{"compound": "B20 FeGe", "space_group": "P213", "method": "r²SCAN", "transverse speed of sound [km/s]": 2.87, "Debye temperature [K]": 400, "experimental value": "Debye temperature = 390 K (cubic B20, single crystal, calorimetric, low-temperature specific heat)"}
{"compound": "chalcopyrite BeSiAs2", "space_group": "I-42d", "system": "Al substitutional on Be, at the defect's most favorable μ limit", "method": "r²SCAN with HSE06 band edges", "formation energy with Fermi level in mid gap [eV]": 0.56}